Heusler HfNi$_{2}$Ga
functional: PBEsol
volumetric mass density: 11.28 g/cm^3
average nearest-neighbor distance: 2.596 angstrom
length of lattice vector a: 5.994 angstrom
mean distance between the hafnium site and the 8 closest atoms: 2.596 angstrom
observed: a = 6.045 Å (diffraction)

intermetallic La$_{2}$Cd$_{3}$Sn$_{3}$ (R$\bar{3}$m)
functional: PBEsol
volumetric mass density: 7.88 g/cm^3
Fermi-level density of states: 0.43 per eV per atom

strontium cadmium zinc arsenide SrCdZnAs$_{2}$ (P3m1), (11$\bar{2}$0) surface, d$_{slab}$ = 6.5 Å
functional: PBE
surface EA: 3.49 eV

LaGeI (R$\bar{3}$m)
functional: rev-vdW-DF2
mean atomic volume: 32.5 Å3/atom

Sc3B2N4 (Immm)
functional: r2SCAN
bulk elastic modulus: 192 GPa

ThGeH (P$\bar{6}$m2)
functional: PBE
magnetic moment: 0.00 μB/atom

calcium lead fluoride Ca$_{3}$PbF$_{4}$ (P4/mmm)
functional: r²SCAN+rVV10
magnetic moment: 0.00 μB/atom

magnesium aluminum germanide MgAlGe (P4/nmm)
functional: r2SCAN
formation energy from the elements: -0.05 eV atom⁻¹

PbSiO$_{3}$ (Pna2$_{1}$)
functional: r2SCAN
mean atomic volume: 16.1 Å3/atom
observed: PbSiO3 (P2/c): volume = 14.79 Å³/atom (diffraction)

Sr$_{4}$H$_{4}$I$_{3}$Br (P4mm)
functional: r²SCAN+rVV10
volumetric mass density: 4.56 g/cm^3
energy above the lowest-energy combination of other phases: 4 meV atom⁻¹
atomization energy per atom: 3.36 eV atom⁻¹

sodium calcium arsenide NaCa$_{4}$As$_{3}$ (P1)
functional: r2SCAN
volumetric mass density: 3.08 g/cm^3
energy above the lowest-energy combination of other phases: 27 meV atom⁻¹
atomization energy per atom: 3.48 eV atom⁻¹

intermetallic Hf$_{2}$TaNi$_{4}$ (I4/mmm)
functional: r2SCAN
formation energy from the elements: -0.27 eV atom⁻¹

RbCu2VS4 (Ama2)
functional: HSE06
theoretical band gap: 2.12 eV
observed: band gap = 1.45 eV (optical measurement)

rhodium silver hydride RhAgH$_{2}$ (R$\bar{3}$m)
functional: r2SCAN
volumetric mass density: 9.51 g/cm^3
atomization energy per atom: 3.25 eV atom⁻¹
Fermi-level density of states: 0.24 per eV per atom

intermetallic Al$_{2}$Sn (Fm$\bar{3}$m)
functional: r2SCAN
mean atomic volume: 24.5 Å3/atom

Sn$_{2}$PtS$_{3}$Se$_{3}$ (Cm), nanosheet, 1-layer-thick film
functional: r²SCAN+rVV10
cleavage energy E$_{cl}$: 0.29 J m-2

RbTlPt3Se4 (Cm)
functional: r²SCAN+rVV10
theoretical band gap: 0.87 eV

Mg2VCl6 (P-31m), double counting: following, kelvin: 600
functional: PBEsol+DMFT at 600 K
magnetic-ion character at the poorer band edge in DMFT, set to 0 if gapless or if a wide band determines the gap: 87 %

NbWMo6 (Pmmm), 1 + 1 superlattice
functional: LDA
theoretical band gap: 0.00 eV

Cs$_{6}$OTe$_{2}$ (Fm$\bar{3}$m)
functional: the learned potential PET-MAD
energy above the crystal of the most stable alternative structure found, with both relaxed and evaluated by a machine-learned potential: 18 meV atom⁻¹

intermetallic BaMgTl (P6$_{3}$/mmc)
functional: r2SCAN
bulk elastic modulus: 25 GPa

ordered RuGe$_{0.75}$Sn$_{0.25}$ (R3)
functional: HSE06
remark: doubtful: the step to a band edge, which was taken from another method's bands, may not hold here
theoretical smallest valence-to-conduction band gap at the same k-point: 0.535 eV

calcite (CaCO$_{3}$), P = 10 GPa
functional: PBEsol
theoretical smallest valence-to-conduction band gap at the same k-point: 5.156 eV

H$_{2}$Si$_{2}$CO$_{3}$ (P2$_{1}$)
functional: HSE06
theoretical band gap: 7.50 eV

CsRbTeO$_{3}$ (P$\bar{3}$m1)
functional: r²SCAN+rVV10
volumetric mass density: 4.63 g/cm^3
energy above the lowest-energy combination of other phases: -7 meV atom⁻¹
atomization energy per atom: 3.78 eV atom⁻¹

cesium silver bromide Cs$_{2}$Ag$_{3}$Br$_{7}$ (Pm)
functional: r²SCAN+rVV10
theoretical Kane energy at the minimum direct band gap: 0.10 eV

barium protactinium niobium oxide BaPaNbO$_{6}$ (P$\bar{6}$c2)
functional: r2SCAN
mean atomic volume: 17.2 Å3/atom

magnesium cadmium chloride MgCd$_{2}$Cl$_{6}$ (P$\bar{3}$1m), nanosheet, layer count 3
functional: PET-OMAD-S+D3(BJ) (machine-learned potential)
cleavage energy E$_{cl}$: 0.29 J m-2

CaRu4Ge4Sb2 (I-42m), no spin
functional: r2SCAN
mean atomic volume: 18.6 Å3/atom

intermetallic Y$_{3}$Pt$_{4}$Al$_{7}$ (Immm)
functional: r2SCAN
volumetric mass density: 7.98 g/cm^3
energy above the lowest-energy combination of other phases: 39 meV atom⁻¹
atomization energy per atom: 5.37 eV atom⁻¹
Fermi-level density of states: 0.45 per eV per atom

Co2MnAl (Fm-3m)
functional: r2SCAN
volumetric mass density: 7.31 g/cm^3
atomization energy per atom: 4.42 eV atom⁻¹
Fermi-level density of states: 0.41 per eV per atom

intermetallic HfRe (Fd$\bar{3}$m)
functional: r2SCAN
mean atomic volume: 17.1 Å3/atom